Calculated properties

RbAgSe (rubidium silver selenide) (P6₃/mmc, no. 194), element: Ag by PBEsol, harmonic, at constant volume -> constant-volume heat capacity at 298 K (PBEsol, harmonic approximation) 73.2 J/(mol K)
IrO2 (P42/mnm) by DFT-PBEsol -> softest optical mode frequency at q = 0 (negative if unstable) 172.2 1/cm, orientation-averaged linear thermal expansion coefficient αL(300 K) 2.704 10⁻⁶/K, average Grüneisen parameter at room temperature 0.867, constant-pressure heat capacity (Cp) at room temperature 52.68 J/(mol K), entropy at 298.15 K 49.56 J/(mol K); vs observed: linear thermal expansion coefficient 3.8 10⁻⁶/K (in the basal plane, 300 K), heat capacity 57.32 J/(mol K) (298 K), standard entropy 51 J/(mol K) (tetragonal, 298 K)
NaInGeTe₄ (I-4, no. 82), element: In by PET-OMAD, harmonic (on a structure that the potential relaxed and DFT didn't) -> MLIP ratio of the top to the bottom of the first phonon gap (1 if gapless) 1.1, vibrational zero-point energy calculated with a machine learning force field 20.5 meV atom⁻¹, S_vib (298 K, MLIP) 329.7 J/(mol K), harmonic vibrational heat capacity at T = 298 K using a machine-learning force field (MLFF) 169.4 J/(mol K), average vibrational frequency of In from a machine-learning potential 106 1/cm, single-axis rms vibrational amplitude of indium at 298 K with a machine learning interatomic potential 0.183 Å
tellurium(VI) oxide (TeO3) (R-3c, no. 167), element: Te by a learned potential, harmonic, at constant volume, on a structure that the potential relaxed and DFT didn't -> harmonic vibrational heat capacity at T = 298 K using a machine-learning force field (MLFF) 68.8 J/(mol K)
1T-TiSeS (P3m1, no. 156) by r²SCAN+rVV10, harmonic -> edge wavenumber ratio ν_high/ν_low for the first gap in the r2SCAN lattice vibration spectrum (1 in the absence of a gap) 1.11, r2SCAN zero-point vibrational energy 36.0 meV atom⁻¹, phonon entropy at 298 K calculated with r2SCAN 91.5 J/(mol K)
MgGa₂Br₈ (magnesium gallium bromide) (C2/m, no. 12) by a learned potential, harmonic, at constant volume, on a structure that the potential relaxed and DFT didn't -> harmonic vibrational heat capacity at T = 298 K using a machine-learning force field (MLFF) 261 J/(mol K)
LaAcO₃ (lanthanum actinium oxide) (P3m1, no. 156) by r²SCAN, harmonic -> edge wavenumber ratio ν_high/ν_low for the first gap in the r2SCAN lattice vibration spectrum (1 in the absence of a gap) 1, r2SCAN zero-point vibrational energy 44.9 meV atom⁻¹, phonon entropy at 298 K calculated with r2SCAN 139.5 J/(mol K)
cassiterite (tin(IV) oxide) (SnO2) by DFT-PBEsol -> softest optical mode frequency at q = 0 (negative if unstable) 103.2 1/cm, orientation-averaged linear thermal expansion coefficient αL(300 K) 3.449 10⁻⁶/K, linear thermal expansion coefficient perpendicular to the c axis at room temperature 3.158 10⁻⁶/K, c-axis coefficient of thermal expansion (CTE) at room temperature 4.031 10⁻⁶/K, average Grüneisen parameter at room temperature 0.753, constant-pressure heat capacity (Cp) at room temperature 56.61 J/(mol K); vs observed: linear thermal expansion coefficient 4.32 10⁻⁶/K (tetragonal), linear thermal expansion coefficient 4 10⁻⁶/K (in the basal plane, 295 K), linear thermal expansion coefficient 3.9 10⁻⁶/K (cassiterite, along c, 313 K), Grüneisen parameter 0.892 (rutile, 298 K, thermodynamic, from measured expansion, bulk modulus and heat capacity), heat capacity 52.59 J/(mol K) (cassiterite, 298 K)
rocksalt thorium nitride by PBEsol with the coupling to phonons -> γ 3.64 mJ/(mol K²); vs observed: Sommerfeld coefficient 3.1 mJ/(mol K²)
NiV₂Se₄ (nickel vanadium selenide) (C2/m, no. 12), double counting: fixed, kelvin: 600 by PBEsol+DMFT at 600 K with a fixed double counting -> relative DMFT spectral weight of the magnetic ions at the poorer gap edge (taken as 0 for no gap or a gap set by a wide band) 0.0 %, electronic heat capacity coefficient by DMFT 53.2 mJ/(mol K²)
defect chalcopyrite CdAl2S4 (I-4) by PET-OMAD-S (machine-learned potential) -> orientation-averaged linear thermal expansion coefficient αL(300 K) 7.702 10⁻⁶/K, average Grüneisen parameter at room temperature 0.579, constant-pressure heat capacity (Cp) at room temperature 151.90 J/(mol K), entropy at 298.15 K 191.73 J/(mol K)
KNi₂Se₂ (potassium nickel selenide) (I4/mmm, no. 139), double counting: fixed, kelvin: 600 by PBEsol+DMFT at 600 K with a fixed double counting, paramagnetic -> paramagnetic DMFT band gap 0.0 eV, DMFT quasiparticle mass enhancement m*/mb 1.7, electronic specific heat coefficient γ per formula unit from dynamical mean-field theory 19.3 mJ/(mol K²), maximum persistent local magnetic moment along one axis in the paramagnetic state (DMFT) 0.3 μ_B, largest instantaneous local magnetic moment along one axis from DMFT 1.05 μ_B; vs observed: KNi2Se2 (I4/mmm): band gap 0 eV (a metal, no gap), Sommerfeld coefficient 44 mJ/(mol K²) (with a mass enhanced only at low temperatures, from 2 to 10 K, by heat capacity, on a powder)
AlB2-type TaB2 (P6/mmm) by PET-OMAD-S (machine-learned potential) -> softest optical mode frequency at q = 0 (negative if unstable) 388.7 1/cm, orientation-averaged linear thermal expansion coefficient αL(300 K) 7.555 10⁻⁶/K, linear thermal expansion coefficient perpendicular to the c axis at room temperature -3.174 10⁻⁶/K, c-axis coefficient of thermal expansion (CTE) at room temperature 29.01 10⁻⁶/K, average Grüneisen parameter at room temperature 1.965, constant-pressure heat capacity (Cp) at room temperature 50.91 J/(mol K); vs observed: linear thermal expansion coefficient 8.2 10⁻⁶/K (300 to 1300 K), linear thermal expansion coefficient 5.85 10⁻⁶/K (polycrystal, in the basal plane, 298 to 1023 K, high-temperature X-ray diffraction), linear thermal expansion coefficient 7.14 10⁻⁶/K (polycrystal, along c, 298 to 1023 K, high-temperature X-ray diffraction), heat capacity 48.1 J/(mol K) (hexagonal, 298 K)
Dy₂NiAs₂ (dysprosium nickel arsenide) (P6₃/mmc, no. 194) by PET-OMat, quasi-harmonic to first order, at constant pressure (on a structure that the potential relaxed and DFT didn't) -> constant-pressure heat capacity at room temperature from a machine-learning potential 121.0 J/(mol K)
hexagonal PtSn, external pressure of 6 GPa by PET-OMAD-S (machine-learned potential) -> softest optical mode frequency at q = 0 (negative if unstable) 90.06 1/cm, orientation-averaged linear thermal expansion coefficient αL(300 K) 8.701 10⁻⁶/K, linear thermal expansion coefficient perpendicular to the c axis at room temperature 9.701 10⁻⁶/K, c-axis coefficient of thermal expansion (CTE) at room temperature 6.702 10⁻⁶/K, average Grüneisen parameter at room temperature 2.098, constant-pressure heat capacity (Cp) at room temperature 48.90 J/(mol K); vs observed: PtSn (P63/mmc) at ambient pressure: heat capacity 50.2 J/(mol K) (298.15 K)
CsBiSe₂ (cesium bismuth selenide) (R-3m, no. 166) by DFT-PBEsol -> softest optical mode frequency at q = 0 (negative if unstable) 45.22 1/cm, orientation-averaged linear thermal expansion coefficient αL(300 K) 17.88 10⁻⁶/K, linear thermal expansion coefficient perpendicular to the c axis at room temperature 17.98 10⁻⁶/K, c-axis coefficient of thermal expansion (CTE) at room temperature 17.67 10⁻⁶/K, average Grüneisen parameter at room temperature 1.522, constant-pressure heat capacity (Cp) at room temperature 100.44 J/(mol K)
zinc-blende GaN (F-43m) by r²SCAN, harmonic -> phonon entropy at 298 K calculated with r2SCAN 32.0 J/(mol K), DFT (r2SCAN) frequency of the lowest-lying period-doubling lattice mode (imaginary taken as negative) 140 1/cm, max. phonon frequency at q = 0 (r2SCAN, without NAC) 546 1/cm, mean vibrational frequency from the r²SCAN functional 422 1/cm, r2SCAN zero-point vibrational energy 78.5 meV atom⁻¹, phonon ω_min (r2SCAN, negative if imaginary, else 0) 0 1/cm; vs observed: highest zone-centre phonon 552 cm⁻¹; GaN (P63mc): standard entropy 36.5 J/(mol K) (powder, 298 K, heat-capacity calorimetry)
intermetallic BaSr₂Hg₃ (P-3m1, no. 164) by PET-OMAD-S (machine-learned potential) -> orientation-averaged linear thermal expansion coefficient αL(300 K) 25.43 10⁻⁶/K, average Grüneisen parameter at room temperature 1.704, constant-pressure heat capacity (Cp) at room temperature 154.02 J/(mol K), entropy at 298.15 K 336.90 J/(mol K)
zinc gallium oxide spinel (ZnGa2O4), temperature: 300 by self-consistent phonons (a learned potential corrected by r²SCAN, on DFT's structure as the potential relaxed it when warm) -> lattice vibrational entropy at room temperature (SCPH, ML force field corrected to r2SCAN) 119.7 J/(mol K), dynamical stabilization temperature (SCPH, r2SCAN-corrected potential) 0.0 K
BaCu₂O₂ (barium copper oxide) (I4₁/amd, no. 141) by PET-OMAD, quasi-harmonic to first order, at constant pressure (on a structure that the potential relaxed and DFT didn't) -> constant-pressure heat capacity at room temperature from a machine-learning potential 108.5 J/(mol K)
intermetallic NbAl (I4₁/amd, no. 141) by DFT-PBEsol -> softest optical mode frequency at q = 0 (negative if unstable) 167.3 1/cm, orientation-averaged linear thermal expansion coefficient αL(300 K) 8.014 10⁻⁶/K, linear thermal expansion coefficient perpendicular to the c axis at room temperature 8.639 10⁻⁶/K, c-axis coefficient of thermal expansion (CTE) at room temperature 6.764 10⁻⁶/K, average Grüneisen parameter at room temperature 1.589, constant-pressure heat capacity (Cp) at room temperature 46.34 J/(mol K)
SrAuSb (strontium gold antimonide) (P6₃/mmc, no. 194) by PET-OMAD-S (machine-learned potential) -> softest optical mode frequency at q = 0 (negative if unstable) 29.07 1/cm, orientation-averaged linear thermal expansion coefficient αL(300 K) 11.81 10⁻⁶/K, linear thermal expansion coefficient perpendicular to the c axis at room temperature 13.64 10⁻⁶/K, c-axis coefficient of thermal expansion (CTE) at room temperature 8.142 10⁻⁶/K, average Grüneisen parameter at room temperature 1.139, constant-pressure heat capacity (Cp) at room temperature 74.16 J/(mol K)
hexagonal La2O3 (P-3m1), at 4 GPa by DFT-PBEsol -> softest optical mode frequency at q = 0 (negative if unstable) 109.5 1/cm, orientation-averaged linear thermal expansion coefficient αL(300 K) 9.598 10⁻⁶/K, average Grüneisen parameter at room temperature 1.653, constant-pressure heat capacity (Cp) at room temperature 107.90 J/(mol K), entropy at 298.15 K 123.85 J/(mol K); vs observed: La2O3 (P-3m1) at ambient pressure: heat capacity 108.8 J/(mol K) (298.15 K, evaluated compilation), standard entropy 127.32 J/(mol K) (298 K); La2O3 (hexagonal, P-3m1) at ambient pressure: linear thermal expansion coefficient 11.9 10⁻⁶/K
BeB₂C₂ (Pmmn, no. 59) by PBEsol, quasi-harmonic to first order, at constant pressure, with the electrons' part, if any -> molar heat capacity Cp at room temperature using the PBEsol functional 57.0 J/(mol K)